Calculated properties

We ran r2SCAN+rVV10 on Ge5Hf9Te7 (P3m1) and found that its volume is 24.4 A^3/atom. We ran r2SCAN on MoNbTa (I4mm) and found that its volume is 17.1 A^3/atom. When Nb3Sb (Pm-3n) is calculated with revPBE, the volume is 18.7 A^3/atom. When Nb3Sb (Pm-3n) is measured, the volume is 18.24 Å³/atom (diffraction). When La5ThIn2 (P4/mmm) is calculated with r2SCAN, the volume is 32.3 A^3/atom. We ran EAM (force field) on Nb (Im-3m) (at 6 GPa) and found that its volume is 17.5 A^3/atom. Experimentally, Nb (Im-3m) at ambient pressure has a volume of 18.07 Å³/atom (diffraction). When Co3FeMn (R3m) is calculated with r2SCAN, the volume is 11.6 A^3/atom. When ThTe (Fm-3m) is calculated with r2SCAN+rVV10, the volume is 31.3 A^3/atom. As measured, ThTe (Pm-3m) has a volume of 28.02 Å³/atom (diffraction). We ran Stillinger-Weber (force field) on ordered CdS0.5Te0.5 (P-4m2) and found that its volume is 29.1 A^3/atom.